Calculations on RuPdSi2 (P4/mmm) with PET-OMAD-S (machine-learned potential) yield an elastic constant C44 of 40.34 GPa, a Poisson's ratio (Hill average) of 0.392, a longitudinal speed of sound in a polycrystal of 5.676 km/s, a transverse speed of sound in a polycrystal of 2.391 km/s and an elastic Debye temperature of 341.8 K. Calculations on hexagonal AlPd2Zr (P63/mmc) with PET-OMAD-S (machine-learned potential) yield an elastic constant C44 of 41.62 GPa, a Poisson's ratio (Hill average) of 0.341, a longitudinal speed of sound in a polycrystal of 5.109 km/s, a transverse speed of sound in a polycrystal of 2.508 km/s and an elastic Debye temperature of 327.7 K. In the lab, AlPd2Zr (Fm-3m) shows a Debye temperature of 189 K (polycrystal, calorimetric, T³ term of the low-temperature heat capacity). Calculations on rhombohedral Ga2B5N6P (R3m) with PET-MAD-S 1.6 (machine-learned potential) yield an elastic constant C44 of 148.6 GPa, a Poisson's ratio (Hill average) of 0.251, a Vickers hardness (empirical estimate) of 23.33 GPa, a longitudinal speed of sound in a polycrystal of 10.22 km/s, a transverse speed of sound in a polycrystal of 5.889 km/s and an elastic Debye temperature of 964.8 K. With BEEF-vdW, we obtain for NiAu2 (I4/mmm) an elastic constant C44 of 59.23 GPa, a Poisson's ratio (Hill average) of 0.397, a longitudinal speed of sound in a polycrystal of 3.268 km/s, a transverse speed of sound in a polycrystal of 1.350 km/s and an elastic Debye temperature of 180.3 K.